Computed values

monoclinic FeHfCl6 (space group C2/c)
functional: r2SCAN+U+rVV10 shifted to the HSE06 gap
direct absorption onset at α = 1 μm⁻¹: 4.11 eV
computed absorption threshold measured from the band-gap energy: 0.50 eV
direct absorption onset at α = 10 μm⁻¹: 4.76 eV
α_dir(589 nm): 0.00 per μm
ideal solar cell efficiency η (thickness L = 0.5 μm, direct absorption): 0.3 %

monoclinic La5Ir2O12 (space group C2/m)
functional: r²SCAN
splitting between the top valence band and the next same-spin band: 0.30 eV

trigonal Li2HfAs2 (space group P-3m1)
functional: r2SCAN+rVV10
mass density: 6.26 g/cm^3
E_compound − E_competing phases: -38 meV per atom
crystal binding energy relative to isolated atoms: 4.19 eV atom⁻¹
D(E_F): 0.05 per eV per atom

tetragonal Ba4PtP2 (space group I-42d), temperature: 300
functional: r2SCAN+rVV10
lattice thermal conductivity along the most conductive direction at 300 K (BTE, r2SCAN): 1.25 W/m-K
average LTC at 300 K excluding isotope scattering, from r2SCAN Boltzmann transport calculations: 1.17 W/m-K
four-phonon scattering fraction for heat-carrying modes at 300 K from the Boltzmann transport equation with r2SCAN: 9.6 %
cutoff MFP giving half of the total lattice thermal conductivity at 300 K by the BTE with the r2SCAN meta-GGA: 22.6 nm
κ_L along a at 300 K (BTE, r2SCAN): 1.12 W/m-K
κ_L along b at 300 K (r2SCAN, phonon BTE): 1.12 W/m-K

Sc3PtAl3Ge2 (space group P-62m), (10-10) surface, ending in Sc over Ge
functional: r²SCAN
outward displacement of the outermost Sc atoms relative to the slab centre: -0.14 Å

tetragonal Ba2Rh4InSn3 (space group P-4m2)
functional: r²SCAN
remark: metallic, and in good metals electrons carry most of the heat
ratio of bulk modulus to shear modulus: 3.37
longitudinal wave speed c_L: 3.90 km s⁻¹
transverse sound velocity: 1.80 km s⁻¹
average acoustic velocity: 2.03 km s⁻¹
Debye temperature (Θ_D): 211 K
κ_L,min: 0.51 W/m-K

SrWO4(001) on K2HgO2(001)
functional: r2SCAN+rVV10
work of separation (WoS): 0.53 J/m2
minimum atom–atom distance between film and substrate: 2.64 Å
interface dipole Δ: 2.25 eV

La4RhPtTe2 (space group P2/m), neutral La vacancy (next to 2 Pt, 1 Rh and 3 Te), 32-atom cell, from the pure elements
functional: HSE06
remark: doubtful: it includes the strain energy of another functional's geometry
E_form: 3.62 eV

MoTe2 (space group P63mc), (0001) surface, ending in Te over Mo, Te and Te, from the bulk band edges
functional: HSE06
surface electron affinity: 3.94 eV
observed: MoTe2 (P63/mmc): surface electron affinity 4.14 eV (film, 5.6 nm, UPS valence edge combined with the Tauc gap)

orthorhombic CdZn3Se4 (space group Amm2)
functional: r2SCAN and r2SCAN+rVV10
ε_s: 9.6

hexagonal Zr3RhNi2Ga3 (space group P-62m), (10-10) face, 12.0 Å thick film
functional: r²SCAN
density of states N(E) averaged over approximately E_F ± 0.2 eV: 0.730 states/eV per atom

TaCrC (space group Cm)
functional: r²SCAN
magnetic moment: 0.00 μB/atom

cubic ScCo4In (space group F-43m)
functional: r2SCAN+SOC
spin contribution to the magnetization: 0.91 T

tetragonal LuSi2NbO8 (space group I-4m2)
functional: GGA-PBEsol
bulk modulus B: 214 GPa

monoclinic NbSb2 (space group C2/m), electrons in the conduction band
functional: r2SCAN+SOC
remark: The undoped crystal's own electrons and holes change the coefficient by 10 μV/K or more up to 10²⁰ per cm³ at 300 K, up to 10²⁰ at 600 K and up to 10²¹ at 900 K, and the second set's often at heavier doping and lower temperature too. Those values hang on the overlap, and on giving electrons and holes the same relaxation time. HSE06 gives these bands no gap
Seebeck coefficient at 300 K and a carrier concentration of 1e+18 cm⁻³: -4 μV K⁻¹
Seebeck coefficient at 300 K and a carrier concentration of 1e+19 cm⁻³: -5 μV K⁻¹
Seebeck coefficient at 300 K and a carrier concentration of 1e+20 cm⁻³: -16 μV K⁻¹
Seebeck coefficient at 300 K and a carrier concentration of 1e+21 cm⁻³: -30 μV K⁻¹

wurtzite BeO (space group P63mc), vacancy of O next to a vacancy of O
functional: r²SCAN
remark: v_O–v_O(-4) may not be converged
association energy for v_O (q = -2) + v_O (q = -2) ⇌ (v_O-v_O) (q = -4) (isolated defects minus complex): 0.78 eV

trigonal Rb2PdC2 (space group P-3m1), mobile holes (h⁺)
functional: HSE06+SOC
Seebeck coefficient at 300 K and a carrier concentration of 1e+18 cm⁻³: 717 μV K⁻¹
Seebeck coefficient at 300 K and a carrier concentration of 1e+19 cm⁻³: 519 μV K⁻¹
Seebeck coefficient at 300 K and a carrier concentration of 1e+20 cm⁻³: 319 μV K⁻¹
Seebeck coefficient at 300 K and a carrier concentration of 1e+21 cm⁻³: 114 μV K⁻¹

tetragonal ScCu2Al2 (space group I4/mmm)
functional: r²SCAN
unscreened plasma energy of the conduction electrons: 5.73 eV
minimum unscreened plasma energy over polarizations: 5.10 eV
lowest bulk plasmon energy: 14.78 eV
plasmonic FOM (−Re ε/Im ε) at 633 nm: 0.46
solar absorptivity of the opaque material: 36 %
T_vis of a 10 nm film: 44 %

HfOs in contact with Si(111)
functional: r2SCAN with HSE06 band edges
remark: this method failed its lab check
electron Schottky barrier: 0.35 eV
hole Schottky barrier: 0.77 eV

monoclinic Ba2AgAuO4 (space group C2/m), [100], [001] shear strain component = +2.25%
functional: PBE0+SOC
computed minimum direct energy gap: 3.020 eV
strain energy: 0.933 meV per atom
shear stress σ_s: 0.744 GPa

hexagonal PtZn2Ga (space group P63/mmc)
functional: r²SCAN
mean Bader atomic volume of platinum: 21.9 Å³
mean Bader atomic volume of zinc: 13.3 Å³
mean Bader atomic volume of gallium: 14.1 Å³

orthorhombic Ti3Nb2Ir (space group Cmmm), Mössbauer signal from 193Ir nuclei
functional: r²SCAN
isomer shift (IS) at the Ir site relative to Ir metal: 1.62 mm/s

rhombohedral BaAgCuZn (space group R3m)
functional: SevenNet-l3i5 (machine-learned potential)
shear modulus (VRH average): 13.32 GPa
isotropic Young's modulus in the Voigt–Reuss–Hill (VRH) scheme: 36.27 GPa
elastic stiffness constant C11: 77.82 GPa
elastic stiffness constant C12: 39.71 GPa
elastic stiffness constant C13: 31.03 GPa
elastic stiffness constant C33: 49.10 GPa

Hf2Ta2Pd (space group I4/mmm)
functional: r²SCAN
color coordinate L*: 80
color coordinate a*: -1
color parameter b*: 1
C* (CIELAB color): 2

orthorhombic V3Cr2W7 (space group Immm), (100) plane strained biaxially by +1.2%
functional: LDA
density of states N(E) averaged over approximately E_F ± 0.4 eV: 0.540 states/eV per atom

chalcopyrite CuAlS2, point defect H_i
functional: HSE06
ε(+/-) − E_v: 1.30 eV
E_c − ε(+/-): 1.85 eV

Mg2Si(110) on InSb(110)
functional: r2SCAN+rVV10
work of separation (WoS): 1.34 J/m2
minimum atom–atom distance between film and substrate: 2.67 Å
interface dipole Δ: -0.440 eV

tetragonal Rh2CoAl3 (space group P4/mmm)
functional: LAK
remark: doubtful: it includes the strain energy of another functional's geometry
formation energy: -0.89 eV atom⁻¹

trigonal SrSbAsO6 (space group P312)
functional: r²SCAN
remark: signs depend on the cell's orientation
second-order non-linear optical coefficient d22: 1.29 pm/V

NiCu5Al2 (space group P4/mmm)
functional: r²SCAN
ρλ figure of merit along the worst transport axis: 9.01 ×10⁻¹⁶ Ω m²

double perovskite Sr2GdTaO6
functional: r²SCAN
average Sr Bader charge: 1.62 e
average Gd Bader charge: 2.12 e
average Ta Bader charge: 3.01 e
average O Bader charge: -1.39 e

tetragonal Cu2SbSe4 (space group P-42m)
functional: r²SCAN
reflectance dip wavelength: 550 nm
dip reflectivity R_dip: 22 %